Computed values

Crystal  Space group  expt.  Theory  Remark  Result
orthorhombic MgTe2Zn  Pmc21, no. 26  -  HSE06 hybrid DFT  -  electronic permittivity 6.01; refractive index 2.45; birefringence 0.035; reflectance below the gap 0.177; electronic polarisability 18.4 Å³ per formula unit
claudetite II (arsenic(III) oxide)  -  refractive index = 1.92 (claudetite, at 589 nm, anisotropic crystal), size of the birefringence = 0.14 (claudetite, greatest minus least index)  HSE06 hybrid DFT  -  electronic permittivity 3.53; refractive index 1.88; birefringence 0.177; reflectance below the gap 0.093; electronic polarisability 8.73 Å³ per formula unit
monoclinic Al2CaO6Si  Cc, no. 9  Al2CaO6Si (clinopyroxene, C2/c): refractive index = 1.735 (at 589 nm, greatest principal value)  r2SCAN meta-GGA  -  electronic permittivity 3.00; ionic permittivity 5.86; refractive index 1.73; birefringence 0.033; reflectance below the gap 0.072; electronic polarisability 10.0 Å³ per formula unit
monoclinic calcium metavanadate  C2/c, no. 15  -  HSE06 hybrid DFT  -  electronic permittivity 3.16; refractive index 1.78; birefringence 0.183; reflectance below the gap 0.078; electronic polarisability 14.4 Å³ per formula unit
CuMgZnF6  P42nm  -  r2SCAN and HSE06  -  electronic permittivity 2.23; ionic permittivity 4.21; refractive index 1.49; birefringence 0.011; reflectance below the gap 0.039; electronic polarisability 6.99 Å³ per formula unit
monoclinic PrS6Y3  P21/m, no. 11  -  r2SCAN meta-GGA  -  electronic permittivity 6.27; ionic permittivity 9.10; refractive index 2.50; birefringence 0.044; reflectance below the gap 0.184; electronic polarisability 36.4 Å³ per formula unit
monoclinic CaO12P3TiW  Cc, no. 9  -  r2SCAN+U and HSE06  -  electronic permittivity 3.02; ionic permittivity 5.06; refractive index 1.74; birefringence 0.054; reflectance below the gap 0.073; electronic polarisability 23.1 Å³ per formula unit
tetragonal BTO  P4mm, no. 99  BaTiO3 (tetragonal perovskite, P4mm): electronic permittivity = 5.3 (single crystal, ellipsometry)  r2SCAN meta-GGA  a coarse k-mesh leaves it low  electronic permittivity 5.7
hexagonal Co3Mg2O8  P63mc, no. 186  -  r2SCAN+U and HSE06  -  electronic permittivity 6.35; ionic permittivity 5.21; refractive index 2.52; birefringence 0.794; reflectance below the gap 0.186; electronic polarisability 19.5 Å³ per formula unit
monoclinic KNa5O8P2  P21, no. 4  -  r2SCAN meta-GGA  -  electronic permittivity 2.20; lowest optical vibration at Γ 51 cm⁻¹; highest vibration at Γ, with the longitudinal shift 1087 cm⁻¹; mean frequency of the polar vibrations 219 cm⁻¹
orthorhombic lithium cuprate  Immm, no. 71  -  HSE06 hybrid DFT  -  electronic permittivity 3.48; refractive index 1.87; birefringence 0.339; reflectance below the gap 0.091; electronic polarisability 5.24 Å³ per formula unit
monoclinic O4TiV  P21/c, no. 14  -  HSE06 hybrid DFT  -  electronic permittivity 6.87; refractive index 2.62; birefringence 0.052; reflectance below the gap 0.201; electronic polarisability 9.60 Å³ per formula unit
Ba2Cu2F7  P-1  -  HSE06 hybrid DFT  -  electronic permittivity 3.80; refractive index 1.95; birefringence 1.067; reflectance below the gap 0.104; electronic polarisability 21.6 Å³ per formula unit
orthorhombic BO6Sc3  Cmc21, no. 36  -  HSE06 hybrid DFT  -  electronic permittivity 3.94; refractive index 1.98; birefringence 0.041; reflectance below the gap 0.109; electronic polarisability 11.9 Å³ per formula unit
monoclinic BaO9Te4  C2/c, no. 15  -  revPBE+D3  -  electronic permittivity 4.60
Mg2HgZnS4  I-42m  -  r2SCAN meta-GGA  -  electronic permittivity 5.08; ionic permittivity 4.18; refractive index 2.25; birefringence 0.078; reflectance below the gap 0.149; electronic polarisability 24.9 Å³ per formula unit
orthorhombic Cl3NNd2  Pbcn, no. 60  -  r2SCAN meta-GGA  -  electronic permittivity 4.07; refractive index 2.02; birefringence 0.113; reflectance below the gap 0.114; electronic polarisability 17.6 Å³ per formula unit
orthorhombic HgMgSe2  Pmn21, no. 31  -  r2SCAN and r2SCAN+rVV10  -  electronic permittivity 6.69; ionic permittivity 5.43; refractive index 2.59; birefringence 0.121; reflectance below the gap 0.196; electronic polarisability 17.2 Å³ per formula unit
Li2FeBr4  Cmmm  -  HSE06 hybrid DFT  -  electronic permittivity 3.42; refractive index 1.85; birefringence 0.079; reflectance below the gap 0.089; electronic polarisability 17.5 Å³ per formula unit
AgSCN  C2/c  -  r2SCAN meta-GGA  -  electronic permittivity 4.41; ionic permittivity 6.44; refractive index 2.10; birefringence 0.385; reflectance below the gap 0.126; electronic polarisability 9.08 Å³ per formula unit
triclinic Na2O8PdSe2  P-1, no. 2  -  r2SCAN meta-GGA  -  electronic permittivity 2.90; ionic permittivity 2.33; refractive index 1.70; birefringence 0.305; reflectance below the gap 0.068; electronic polarisability 18.0 Å³ per formula unit
orthorhombic zinc fluoride  Pbcn, no. 60  ZnF2 (rutile, P42/mnm): refractive index = 1.497 (single crystal)  HSE06 hybrid DFT  -  electronic permittivity 2.32; refractive index 1.52; birefringence 0.017; reflectance below the gap 0.043; electronic polarisability 2.48 Å³ per formula unit
Zn2TeS  P-4m2  -  r2SCAN meta-GGA  -  electronic permittivity 6.73; ionic permittivity 3.31; refractive index 2.59; birefringence 0.004; reflectance below the gap 0.197; electronic polarisability 14.9 Å³ per formula unit
orthorhombic GeO7Y3  C2221, no. 20  -  r2SCAN and HSE06  -  electronic permittivity 4.59; ionic permittivity 13.3; refractive index 2.14; birefringence 0.507; reflectance below the gap 0.132; electronic polarisability 18.0 Å³ per formula unit